Computed values

Formula  Space group  System  Method  Result  lab value
trirutile-type MgTa2O6  -  -  HSE06  calculated least direct gap 4.48 eV  optical gap = 4.28 eV (at an unstated temperature, from the absorption edge in transmission, on a single crystal)
CH7P7O4  #7  +1% biaxial strain in the (100) plane  r²SCAN+D3(BJ)-ATM  electron effective mass 2.46 electron masses  -